YMnCrO6 (space group P-31c) by DFT-HSE06 -> computed smallest direct gap 1.90 eV
Sr2LaIrO6 (space group R-3) by DFT-HSE06 -> computed smallest direct gap 1.47 eV
Br6 La1 Li2 Tl1 (space group R3) by DFT-HSE06 -> computed smallest direct gap 4.71 eV, computed E_g (with SOC) 4.38 eV, computed lowest direct energy gap with spin–orbit effects 4.40 eV
O3 Ti1 Tl2 (space group Pnma) by r2SCAN+U -> computed smallest direct gap 2.33 eV, computed E_g (with SOC) 2.23 eV
Ba1 Hg1 Se2 (space group Pmc2_1), on the r2SCAN+rVV10 structure by G0W0@PBE -> computed smallest direct gap 1.73 eV; vs experiment: band gap = 1.56 eV (optical diffuse reflectance spectroscopy)
lithium aluminum tetrabromide (space group I-4) by r2SCAN+rVV10 -> computed smallest direct gap 5.24 eV
Heusler Ru2TiSn (space group Fm-3m) by GW (G0W0@HSE06) -> computed smallest direct gap 0.58 eV, quasiparticle renormalization factor Z at the VBM 0.76, quasiparticle residue at the bottom of the conduction band 0.73, computed E_g (with SOC) 0.42 eV, computed lowest direct energy gap with spin–orbit effects 0.57 eV
Li1 Lu1 S1 Te1 (space group P3m1) by DFT-HSE06 -> computed smallest direct gap 3.58 eV, computed E_g (with SOC) 2.15 eV, computed lowest direct energy gap with spin–orbit effects 3.22 eV
Er3 Ga1 Ni1 S7 (space group P6_3) by DFT-r2SCAN (remark: 4f levels left out) -> computed smallest direct gap 1.68 eV
thallic bromide (space group C2/m) by DFT-HSE06 -> computed smallest direct gap 2.44 eV, computed E_g (with SOC) 2.25 eV, computed lowest direct energy gap with spin–orbit effects 2.34 eV
SrHgO2 (space group R-3m) by GW (G0W0@r2SCAN) -> computed smallest direct gap 4.95 eV, quasiparticle renormalization factor Z at the VBM 0.74, quasiparticle residue at the bottom of the conduction band 0.81, computed E_g (with SOC) 4.58 eV, computed lowest direct energy gap with spin–orbit effects 4.87 eV
Bi1 Hf1 Mg2 O6 (space group R3) by DFT-r2SCAN -> computed smallest direct gap 1.66 eV, computed E_g (with SOC) 0.21 eV
Tl2MgPu3O12 (space group C2/m) by DFT-HSE06 -> computed smallest direct gap 2.58 eV
Au1 In1 Se2 (space group I-42m) by DFT-HSE06 -> computed smallest direct gap 2.71 eV
Ag1 C2 O6 Rb2 (space group C2/m) by DFT-HSE06 -> computed smallest direct gap 1.82 eV
15R-zinc(II) sulfide (space group R3m) by DFT-HSE06 -> computed smallest direct gap 3.40 eV, computed E_g (with SOC) 3.38 eV; vs experiment: ZnS (zinc blende, F-43m): band gap = 3.68 eV (direct, bulk); ZnS (β (cubic)): band gap = 3.6 eV (direct)
K4 O4 Os1 (space group I4/m) by DFT-HSE06 -> computed smallest direct gap 2.32 eV
Cs2 K1 O12 Pu3 (space group R-3m) by DFT-HSE06 -> computed smallest direct gap 2.54 eV
Co1 H6 Li1 Rb2 (space group P-3m1) by DFT-HSE06 -> computed smallest direct gap 4.69 eV, computed E_g (with SOC) 4.61 eV
C16H14Cl2Mo2N6O5 (space group P-1) by DFT-HSE06 -> computed smallest direct gap 3.00 eV, computed E_g (with SOC) 2.96 eV
Mg2Be3(PO4)3(OH)·6H2O (space group P6_3) by DFT-HSE06 -> computed smallest direct gap 7.43 eV, computed E_g (with SOC) 7.43 eV
K3WF7 (space group Cm) by DFT-HSE06 -> computed smallest direct gap 3.87 eV
argentic fluoride (space group Immm) by r2SCAN+rVV10 -> computed smallest direct gap 1.11 eV; vs experiment: AgF2 (alpha-AgF2, Pbca): band gap = 2.2 eV (ceramic, spectroscopic ellipsometry)
K2 Pd1 Se10 (space group Pbam) by r2SCAN+rVV10 -> computed smallest direct gap 1.00 eV